Simulation summary

Q: What does r2SCAN meta-GGA give for Mg2Ti2Pt3 (R3m)?
A: The electron occupation of the 3d subshell per titanium atom is 2.9, the occupied Ti 3d band centre relative to EF is -2.43 eV, the electron occupation of the 5d subshell per platinum atom is 9.1 and the occupied Pt 5d band centre relative to EF is -4.22 eV.

Q: What does r2SCAN meta-GGA give for Ru2Ba5O9Br2 (P63/mmc, hexagonal) (at 600 K)?
A: The 50% quantile of the κL-weighted phonon frequency distribution is 42 cm^-1 and the 90% quantile of the κL-weighted phonon frequency distribution is 474 cm^-1.

Task: estimate the MACE-MPA-0 (machine-learned potential) result for orthorhombic SnS (Pnma, orthorhombic) (-1.2% biaxial strain in the (010) plane).
Answer: mean atomic volume 25.7 Å³/atom
In experiments on unstrained SnS (Pnma), the volume is 24.19 Å³/atom (diffraction).

Task: estimate the r2SCAN meta-GGA result for ZnB3O7H3 (P21/c, monoclinic).
Answer: zinc electric field gradient (Vzz) 4.26 ×10²¹ V/m², (Vxx − Vyy)/Vzz at the Zn site 0.20, unsigned quadrupole coupling constant (QCC) of Zn 12.6 MHz and highest-frequency Zn NQR line 3.74 MHz

Q: What does r2SCAN meta-GGA give for IrCa4Sb (C2/c, monoclinic)?
A: The heat of formation is -0.68 eV/atom.

Q: What does r²SCAN+U give for TaFeNi2O6 (R3, rhombohedral) (at 300 K)?
A: The 50% quantile of the κL-weighted phonon frequency distribution is 65 cm^-1 and the 90% quantile of the κL-weighted phonon frequency distribution is 167 cm^-1.

Task: estimate the r2SCAN meta-GGA result for W3TiP4 (Pm, monoclinic).
Answer: color coordinate L* 76, a* 2, b* coordinate in CIELAB colour space 5 and C* value in CIELAB color space 6

Task: estimate the r²SCAN+SOC result for n-type conduction in CuAgY2O4 (P-6m2, hexagonal).
Answer: (PF/τ)_max (300 K) 3.7 ×10¹⁰ W/(m K² s), (PF/τ)_max (600 K) 7.2 ×10¹⁰ W/(m K² s) and (PF/τ)_max (900 K) 10 ×10¹⁰ W/(m K² s)

Q: What does r2SCAN meta-GGA give for Mn2LaSiN (Cmcm, orthorhombic)?
A: The first moment of the normalized lanthanum partial phonon density of states is 121 cm^-1, the first moment of the normalized manganese partial phonon density of states is 207 cm^-1, the first moment of the normalized silicon partial phonon density of states is 286 cm^-1 and the first moment of the normalized nitrogen partial phonon density of states is 403 cm^-1.

Q: What does r2SCAN meta-GGA give for ZrO2 (Pca21)?
A: The lattice thermal conductivity along the most conductive direction at 300 K (r2SCAN) is 9.73 W m⁻¹ K⁻¹.

Task: estimate the r2SCAN meta-GGA result for Sr5H(PO4)3 (P63/m).
Answer: mh (∥ ab) 13 m0 and hole effective mass along [001] 1.7 m0

Task: estimate the DFT (PBEsol) result for FePt2Co2 (Imm2, orthorhombic).
Answer: D(E) averaged from about 0.2 eV below to about 0.2 eV above EF 0.893 states/eV per atom, electron spin polarization in an energy window around EF -45.47 % and largest atomic spin magnetic moment 2.754 Bohr magnetons

Task: estimate the r²SCAN+rVV10 result for NpBr4Cl2 (P-1).
Answer: electron DOS effective mass 13 m0, effective DOS Nc (T = 300 K) 1.2e+21 cm⁻³, energy of the next same-spin conduction band above the lowest conduction band 0.01 eV, effective mass of holes 4.0 m0, mh* (DOS) 5.3 m0 and effective density of states in the valence band at 300 K 3.1e+20 cm⁻³

Task: estimate the r²SCAN+rVV10 result for rhombohedral InSe(0001) with a cubic Y2O3(110) overlayer.
Answer: interfacial work of separation 0.371 J/m2, minimum interfacial distance 2.83 Å and interface dipole potential -0.368 eV

Q: What does r²SCAN+rVV10 give for In2LiRbI8 (P-3, trigonal)?
A: The E_hull is 8 meV atom⁻¹, the cohesive energy of the solid is 2.55 eV/atom, the ρ is 4.52 g/cm3 and the heat of formation with spin-orbit effects included is -0.922 eV/atom.

Task: estimate the EAM (force field) result for Mo3Ti (Immm, orthorhombic).
Answer: highest Γ-point phonon frequency of the simulation cell 291.4 cm^-1